[DFT-HSE06] Cr₃B₄ (chromium boride) [Immm, #71]: spin moment of chromium = 2.38 Bohr magnetons
[PBE0] CrF3 [R-3c]: spin moment of chromium = 2.42 Bohr magnetons [measured: ordered moment = 3 μB (rhombohedral VF3 type, for Cr, neutron diffraction)]
[rVV10] AlB2-type CrB₂ [P6/mmm, #191]: spin moment of chromium = 1.10 Bohr magnetons [measured: ordered moment = 0.5 μB (hexagonal C32 (AlB2-type), single crystal, for Cr, neutron scattering)]
[optB88-vdW] Cr₂N (chromium nitride) [P3̄1m, #162]: spin moment of chromium = 0.91 Bohr magnetons
[DFT-PBEsol] α-Cr: spin moment of chromium = 0.00 Bohr magnetons [measured: ordered moment = 0.4 μB (bcc, for Cr, approximate)]